Compound	Space group	Case	Theory	Remark	Magnetic moment [μB/atom]	measured
tetragonal RuCoSi (ruthenium cobalt silicide)	P4/nmm	-	DFT-r2SCAN	-	0.58	-
monoclinic Cu₂FeO₂(BO₃)	P2₁/c	-	r²SCAN+U	-	0.00	-
tetragonal LaNiAs₂ (lanthanum nickel arsenide)	I4̄m2	-	r²SCAN+rVV10	-	0.00	-
tetragonal ScZr₂NbN₄ (scandium zirconium niobium nitride)	I4̄m2	-	DFT-r2SCAN	-	0.00	-
rhombohedral La₂VNiO₆ (lanthanum vanadium nickel oxide)	R3̄	-	rMS-RPBEl	not the ground state	0.30	-
KNpPuBr6	P-31c	-	r²SCAN+U	-	1.11	-
tetragonal BaCu₂GaS₄ (barium copper gallium sulfide)	I4̄2m	-	DFT-r2SCAN	-	0.00	-
Gd(OH)2I	P21/m	-	r²SCAN+rVV10	-	0.00	-
triclinic ordered Hf₀.₂₅Zr₀.₅Ti₀.₂₅O₂	P1̄	-	DFT-r2SCAN	-	0.00	-
tetragonal Ce₂ONTe	I4̄m2	-	DFT-r2SCAN	-	0.00	-
orthorhombic Ti₅MoMn₆ intermetallic	Immm	-	DFT-r2SCAN	-	0.26	-
Fe3Ga4Ge3	Im-3m	-	DFT-r2SCAN	-	0.00	-
orthorhombic Cs₂Ag₂PaTe₄ (cesium silver protactinium telluride)	C222	-	r²SCAN+rVV10	-	0.00	-
orthorhombic Y₂CuTiS₅ (yttrium copper titanium sulfide)	Cmc2₁	-	DFT-r2SCAN	-	0.00	-
tetragonal Fe₄Pt₅Ni intermetallic	P4/mmm	-	DFT-r2SCAN	-	1.55	-
monoclinic Co₃Ag₃Sb₄ (cobalt silver antimonide)	Pm	-	r²SCAN+rVV10	-	0.02	-
monoclinic Rb₃WI₂F₆	C2/m	-	r²SCAN+U	-	0.08	-
rhombohedral BaCeO3	R-3c	-	DFT-r2SCAN	-	0.00	-
monoclinic FePtSi₂ (iron platinum silicide)	P2₁/m	-	DFT-r2SCAN	-	0.00	-
MnNiF6	R-3	(11-20) surface, 12.4 Å film	DFT-PBEsol	-	0.62	-
KMgVCl6	C2/c	-	r²SCAN+U+rVV10	-	0.22	-
orthorhombic La₃As₂Se	Immm	-	DFT-r2SCAN	-	0.00	-
tetragonal NaSr₂Mg₂O₂F₅	I4/mmm	-	r²SCAN+rVV10	-	0.00	-
tetragonal Ca₂AgNi₂V₃O₁₂	I4₁/acd	-	r²SCAN+U	-	0.00	-
cubic V₂Si₂O₇	Fd3̄m	-	optB88-vdW	-	0.36	-
tetragonal MgGa₂SnN₄ (magnesium gallium tin nitride)	I4̄2m	-	r²SCAN+rVV10	-	0.00	-
hexagonal VSe (vanadium selenide)	P6₃/mmc	+2.4% biaxial strain in the (10-10) plane	WC	not the ground state	1.35	-
quaternary Heusler MnCoRhSn	-	-	DFT-r2SCAN	-	1.29	saturation moment per atom = 1.208 μB (5 K, SQUID magnetometry)
hexagonal Hf₂GaN (hafnium gallium nitride)	P6₃/mmc	-	DFT-r2SCAN	-	0.00	-
rhombohedral EuY(BO₃)₂	R3̄	-	DFT-r2SCAN	-	0.60	-
triclinic Sr₅Ca₄MgTe₁₀ (strontium calcium magnesium telluride)	P1̄	-	DFT-r2SCAN	-	0.00	-
La2CoNi3Sb4	P-4m2	-	DFT-r2SCAN	-	0.00	-